DFT results

formula  space group  system  method  remark  result  expt.
BiCuO4  Cmmm  +1% biaxial strain in the (001) plane  HISS  doubtful: it relaxed to a cell whose proportions differ from the given one's by over 8%; without LO-TO splitting  top optical phonon 757 cm-1  -
Cs(OF2)(PF6)  P21/m, No. 11  -  r2SCAN+rVV10  -  bulk modulus 14 GPa  -
HfPdCuIn  F-43m, No. 216  -  DFT-LDA  -  energy of formation -0.5 eV/atom  -
CsPbErCl6  P312  -  r2SCAN+rVV10  4f levels left out  energy above hull 58 meV/atom; density 3.66 g/cm³; formation energy with spin-orbit coupling -2.172 eV/atom  -
NaLaMgTeO6  P21/m, No. 11  O-site vacancy, site 2e at 0.81 0.25 0.99  DD-RSH-CAM  further charges may be stable; By its imaginary polar vibration the perfect crystal would distort at 0 K, and these numbers are for the undistorted form  transition level above valence band (+2/0) 4.03 eV; transition level below conduction band (+2/0) 2.46 eV  -
Rb2Mn3Se4  Ibam, No. 72  -  r2SCAN+rVV10 and HSE06  -  electronic permittivity 4.53; ionic permittivity 3.10; refractive index 2.13; birefringence 0.146; reflectance below the gap 0.130; electronic polarisability 31.4 Å³ per formula unit  -
CaMgBi2  P4/nmm, No. 129  -  r2SCAN+rVV10  -  volume 29 Å³/atom  -
hexagonal La2O3  P-3m1  Ge on La's site next to a vacancy of La  r2SCAN meta-GGA  the host may rearrange around Ge_La–v_La(+1); Ge_La–v_La can rearrange into a lower defect; the host may rearrange around v_La(0)  binding energy (positive if they attract) (Ge_La(+1) + v_La(0) → Ge_La–v_La(+1)) 0.60 eV  -
BaZn3  P63/mmc, No. 194  -  r2SCAN meta-GGA  -  resistivity times mean free path along worst axis 67.1 ×10⁻¹⁶ Ω m²  -
KLaFe(CN)6  P-31c, No. 163  -  r2SCAN meta-GGA  -  energy above hull 131 meV/atom; cohesive energy 5.92 eV/atom; density 2.36 g/cm³  -
AlAsO4  Cmcm  -  HSE06 hybrid DFT  -  calculated band gap 5.0 eV  -
AsPTe3  Cm, No. 8  -  r2SCAN+D3(BJ)  -  volume 28 Å³/atom  -
Sr2Ir2O7  Fd-3m  -  r2SCAN meta-GGA  metallic, and in good metals electrons carry most of the heat  bulk over shear modulus 2.06; longitudinal sound speed 6.00 km/s; transverse sound speed 3.26 km/s; mean sound speed 3.63 km/s; Debye temperature 461 K; minimum lattice thermal conductivity 1.3 W/(m K)  -
BaSn2Te3  P-3m1, No. 164  P3m1 order with 33% unlike pairs  r2SCAN0  -  calculated band gap 1.7 eV  -
Cu3AsS3Se  Cm, No. 8  -2.25% biaxial strain in the (010) plane  r2SCAN meta-GGA  -  density of states within about 0.2 eV of the Fermi level 0.099 states/eV per atom; energy relative to the unstrained cell 8.992 meV/atom; mean in-plane stress, positive in tension -3.255 GPa  -
Cr3Si-type Nb3Pt  -  (110) slab, top layer half a plane of Nb, then Nb and Pt  r2SCAN meta-GGA  -  tensile surface stress averaged over directions 2.2 N/m  -
BaCu3O4  Cmmm  -  r2SCAN meta-GGA  -  volume 15 Å³/atom  volume = 14.80 Å³/atom (diffraction)
ScPtCoIn  F-43m, No. 216  -  GAM  -  calculated band gap 0.0 eV  -
RhF4  P21/c, No. 14  -  r2SCAN+rVV10  -  mean Bader basin volume (Rh) 10.5 Å³; mean Bader basin volume (F) 12.4 Å³  -
Y8GeSe3S4  R-3m, No. 166  -  r2SCAN meta-GGA  -  interband ε2 (3 eV) 4.5; interband ε2 (5 eV) 5.2  -
Cu2ZnI4  I-42m, No. 121  (101) slab, 10.6 Å film  sX-LDA  -  surface ionization energy 6.7 eV  -
CdPdF6  R-3, No. 148  Cd interstitial  r2SCAN with HSE06 band edges  further charges may be stable  zero phonon line (hole capture at charge +1) 2.42 eV; relaxation energy (hole capture at charge +1) 1.09 eV; mean phonon energy (hole capture at charge +1) 48 meV; lower bound on the Huang Rhys factor (hole capture at charge +1) 22.6; classical barrier to nonradiative capture (hole capture at charge +1) 0.40 eV; emission peak if radiative (hole capture at charge +1) 1.33 eV  -
Pd2CuAl  I4/mmm, No. 139  -  r2SCAN meta-GGA  -  elastic constant (C11) 249 GPa; elastic constant (C12) 132 GPa; elastic constant (C13) 158 GPa; elastic constant (C33) 205 GPa; elastic constant (C44) 98.5 GPa; elastic constant (C66) 82.0 GPa  -
Ag2IrNiCu2Al2  P-4m2, No. 115  -  BLYP  doubtful: it includes the strain energy of another functional's geometry  energy of formation -0.1 eV/atom  -